Calculated properties

PbPdPt2O6 [Cmmm] | PBEsol | softest optical mode frequency at q = 0 (negative if unstable) 75.70 cm^-1
CdI2-type GeI2 [P-3m1] | vdW-DF2 | computed band gap 1.94 eV [measured: band gap = 2.59 eV (optical measurement)]
IrWSe5 [P-1] | r²SCAN+rVV10 (remark: the magnetic order is undecided) | net spin moment 0.02 μB per atom
Cd3HgS2Te2 [R3m] | BEEF-vdW | formation enthalpy -0.40 eV atom⁻¹